DFT results

ordered K0.6Li0.4NbO3 [P4/mbm, #127], biaxially strained by +1.5% in the (110) plane by GGA-PBEsol → me* 0.49 m_e
Y2CoNiC [P4/mmm, #123] by r²SCAN → small-sphere absorption in water over the 400–700 nm range 18 μm²/μm³, small-sphere absorption in water over the 700–1350 nm range 7.0 μm²/μm³
ZnIr2S4 [Fd-3m] by HSE → calculated direct band gap 2.13 eV, calculated energy gap including spin-orbit interaction 2.13 eV, calculated lowest direct bandgap including spin-orbit interaction 2.13 eV
TiRu3O8 [Immm, #71] by r²SCAN → mean Bader charge on titanium atoms 2.34 e, mean Bader charge on ruthenium atoms 1.91 e, mean Bader charge on oxygen atoms -1.01 e
CSe2 [R-3m] by r2SCAN+D3(BJ) → reciprocal of the direction-averaged inverse hole effective mass 0.762 m_e, C11 9.93 GPa, C12 6.28 GPa, C13 0.14 GPa, C33 26.33 GPa
ordered W0.5Mo0.5S2 [Cmm2, #35], missing S atom (VS), at (0, 0.12, 0.33) on a 4e lattice site by r2SCAN+rVV10 with HSE06 band edges → no-phonon line energy for hole trapping by the defect in charge state -1 0.90 eV, relaxation energy E_rel (hole capture, initial charge -1) 0.08 eV, vertical emission energy for radiative hole capture by the -1 state 0.83 eV, FWHM at room temperature of the luminescence from hole capture by a centre of charge -1 0.15 eV
Cs3AuCl2 [Immm] by r2SCAN+rVV10 → heat of formation -1.60 eV per atom
La3HfN4 [Pmn21, #31] by r²SCAN → Vzz at the Hf nucleus 17.3 ×10²¹ V/m², electric field gradient asymmetry η at the hafnium nucleus 0.11, absolute value of the nuclear quadrupole coupling constant of hafnium 1410 MHz, Hf NQR frequency ν_NQR (highest line) 302 MHz
BaTb2S4 [Pnma, #62], N substitutional on S (NS), growth environment most conducive to this defect, lattice site 4c (0.08, 0.25, 0.58) by r2SCAN+rVV10 with HSE06 band edges (remark: further charges may be stable) → energy of defect formation with the Fermi level at the gap centre 1.70 eV
Ge2As2Te5 [P-3m1, #164], biaxially strained by -2.4% in the (10-10) plane by DFT-LDA → softest optical mode frequency at q = 0 (negative if unstable) -42.44 cm-1
monoclinic Ga2S3 [Cc, #9] by AM05 (remark: without LO-TO splitting) → highest Γ-point phonon frequency 395 cm-1 [experiment: highest zone-centre phonon = 411 cm⁻¹ (powder, infrared spectroscopy)]
ScNbGe [I4/mmm] by r²SCAN → mean Bader charge on scandium atoms 1.50 e, mean Bader charge on niobium atoms 0.34 e, mean Bader charge on germanium atoms -1.84 e
KCrS2 [P-3m1, #164], (11-20)-oriented surface, slab thickness = 7.2 Å by HSE → highest spin magnetic moment among all atomic sites 2.872 μB
LaRuAl [Pnma] by r²SCAN → La 5d projected DOS at the Fermi level (states/eV per La atom) 0.53, La 4f projected DOS at the Fermi level (states/eV per La atom) 0.077, Ru 4d projected DOS at the Fermi level (states/eV per Ru atom) 0.61, Al 3p projected DOS at the Fermi level (states/eV per Al atom) 0.42
RhSi3P2 [P1, #1] by r²SCAN → mean Bader charge on rhodium atoms -0.75 e, mean Bader charge on silicon atoms 1.20 e, mean Bader charge on phosphorus atoms -1.42 e
MnGa2Br4Cl4 [C2/m, #12] by r2SCAN+U+rVV10 → TN 1.7 K, mean-field ordering temperature 2.4 K, Curie-Weiss temperature θCW -2.4 K, magnon bandwidth 0.24 meV, speed of the fastest magnons 0.18 km s⁻¹, lowest magnon velocity 0.11 km s⁻¹
Cu4Au2Ga [Cmmm, #65] by r²SCAN → ρλ along the worst axis 13.4 ×10⁻¹⁶ Ω m²
stibnite (Sb2S3), vanadium substitutional on Sb (3-fold site), 1-in-16 replacement by r2SCAN+rVV10 → net spin magnetic moment per cell 2 μB, highest spin magnetic moment among all atomic sites 1.863 μB
MgCuGa2 [Cmcm] by r²SCAN → compression modulus 85 GPa
Rb2CePa2Te6 [C2/m, #12] by r2SCAN+rVV10 → saturation magnetic polarisation Js 0.10 T, spin polarization at the Fermi level 100 %
NbIr2 [Fd-3m, #227] by HSE → compression modulus 317 GPa
HfVPd2Si4 [P4/mmm] by HSE → softest optical mode frequency at q = 0 (negative if unstable) 52.94 cm-1
amorphous Hf2Si2O5N2, interstitial F, mean over sites, Fermi level at the valence band's top, against F2 molecules by HSE (remark: this method failed its lab check in oxides; a learned potential made the glass) → formation energy E^f[X^q] at q = -1 -1.16 eV
ThS3 [P21/m, #11] by r2SCAN+rVV10 shifted to the HSE06 gap → zero-frequency electronic refractive index 2.43, ε∞ 5.89, refractive index n (λ = 589 nm) 2.55, static electronic birefringence 0.223, birefringence at 589 nm 0.249, νd 15